* VMgLiO4 [Cmcm]: PBE0 calculated E_g 6.01 eV; vs experimental value: band gap 3.43 eV (powder, UV-Vis diffuse reflectance)
* CrSb2F12 [P-1]: HSE calculated E_g 2.67 eV
* (001) Pb8Te surface [I4/mmm], d_slab = 7.5 Å: HSE calculated E_g 0.00 eV
* In3Rh2 [P-3m1]: PBEsol+DMFT calculated E_g 0.00 eV
* In2GaAlP3Bi [Cm]: HSE calculated E_g 0.49 eV
* PdSr3 [P6322]: TM calculated E_g 0.00 eV
* MgMo0.25Cr0.75O4 [C2/m], random substitutional alloy: HSE calculated E_g 3.85 eV
* Ga3Ir3TiHf2Mg3 [Imm2], (001) biaxial strain, ε = +2.4%: HSE calculated E_g 1.42 eV
* Cs2Ce(PO4)2 [P-3m1]: r²SCAN calculated E_g 1.74 eV
* sodium metaborate [I-42d]: HSE calculated E_g 8.15 eV
* GaRuSc [P-62m]: HISS calculated E_g 0.00 eV
* SrGeO2 [Pmmn]: HSE calculated E_g 2.92 eV
* tin arsenide [C2/m]: HSE calculated E_g 0.52 eV
* C6H7NO3 [P21/m]: HSE calculated E_g 4.23 eV
* (110) BiCaO2I surface [Cmcm], d_slab = 20.9 Å: r2SCAN+rVV10 calculated E_g 3.35 eV
* BaHN [Cmcm]: HSE calculated E_g 2.37 eV
* orthorhombic Zn2BaAs2: HSE calculated E_g 0.76 eV; vs experimental value: Zn2BaAs2 (tetragonal ThCr2Si2-type (beta), I4/mmm): band gap 0.23 eV (ceramic, four-probe dc conductivity)
* In2CuAsTe2 [I-4m2]: r²SCAN calculated E_g 0.08 eV
* C2H7N3O2 [P-1], (010) biaxial strain, ε = +2.4%: optB88-vdW calculated E_g 3.82 eV
* KRb2TeH [P4/mmm], +3% strain applied along the [100] axis: DD-PBE0 calculated E_g 4.08 eV
* α-potassium hydrogen difluoride: vdW-DF-cx calculated E_g 7.32 eV
* InLiNaF5 [C2/c]: r²SCAN calculated E_g 5.91 eV